Calculated properties

MoPt6Cu (space group P4/mmm) | r²SCAN | formation energy: -0.24 eV per atom
Rb2ZrClBr5 (space group #107) | vdW-DF | formation energy: -2.09 eV per atom
KTlZrTe3 (space group P21/m) | r2SCAN+rVV10 | formation energy: -0.97 eV per atom
pseudobrookite-type MgTi2O5 | SCAN | formation energy: -3.33 eV per atom; vs experiment: formation enthalpy = -2509 kJ/mol (298 K, NIST-JANAF thermochemical tables)
CeDyS3 (space group #11) | r²SCAN | formation energy: -2.42 eV per atom
NaCa3PtO6 (space group R-3c) | r²SCAN | formation energy: -2.25 eV per atom
TaNb3Se8 (space group #6) | r2SCAN+rVV10 | formation energy: -0.99 eV per atom
VW4Al (space group #12) | r²SCAN | formation energy: -0.08 eV per atom
CaSnO3 (space group #148) | r²SCAN | formation energy: -2.49 eV per atom
K2Ag3Br8 (space group #12) | r2SCAN+rVV10 | formation energy: -0.78 eV per atom
Yb2AmTaO6 (space group #14) | r²SCAN | formation energy: -3.28 eV per atom
SrCuAl2 (space group #160) | r²SCAN | formation energy: -0.27 eV per atom
Mg8Mn3O11 (space group #166) | r²SCAN | formation energy: -2.66 eV per atom
CaCuF4 (space group #36) | r2SCAN+U | formation energy: -3.00 eV per atom
Cs2SrMnI5Br (space group #107) | HSE | formation energy: -1.65 eV per atom
Ra3Ge2B6O16 (space group P-1) | r²SCAN | formation energy: -2.65 eV per atom
Ba2NiAs2 (space group #63) | r²SCAN | formation energy: -0.94 eV per atom
Ce2NiCrS5 (space group #36) | r²SCAN | formation energy: -1.63 eV per atom
Hf4Ni3 (space group #191) | r²SCAN | formation energy: -0.24 eV per atom
KPmO2 (space group #166) | r²SCAN | formation energy: -2.87 eV per atom
Y5Pd4Ga (space group #123) | r²SCAN | formation energy: -0.84 eV per atom
SrV2O4Se2 (space group #12) | r²SCAN | formation energy: -2.15 eV per atom
MgLa2ZrO6 (space group #148) | r²SCAN | formation energy: -3.65 eV per atom
Pb4V2O4(Se2O5)(SeO3)4 (space group #43) | BLYP | formation energy: -1.29 eV per atom